DFT results

| Crystal | Symmetry | System | experimental value | Method | Result |
|---|---|---|---|---|---|
| Ba2OTe | P4/nmm | - | - | r²SCAN | formation energy -2.5 eV per atom |
| ZrBaCl6 | R-3 | - | - | r²SCAN+rVV10 | net magnetic moment 0.0 μB per atom |
| RuVWTa | F-43m | - | - | GGA-PBEsol | bulk modulus 273 GPa |
| PdPtSi | C2/m | (001) surface | - | PET-MAD | transition-state energy for splitting CO2 by a learned potential, which relaxed the structures 0.73 eV; adsorption energy of whole CO2 by a learned potential, which relaxed the structures -0.28 eV; energy of CO2's fragments side by side by a learned potential, which relaxed the structures 0.07 eV |
| Mo2KBr7 | Cmcm | - | - | r²SCAN+rVV10 | formation energy -1.0 eV per atom |
| ScLuNa2O4 | P2/m | - | - | HSE | electronic permittivity 3.30; lowest optical vibration at Γ 123 cm⁻¹; highest vibration at Γ, with the longitudinal shift 623 cm⁻¹ |
| cubic V3Si | - | - | volume = 13.24 Å³/atom (diffraction) | DFT-LDA | volume 12 Å³ per atom |
| zinc-blende CuI | - | - | hole mass = 1.4 m_e (γ) | GGA-PBE | hole mass (harmonic mean over directions) 0.427 m_e |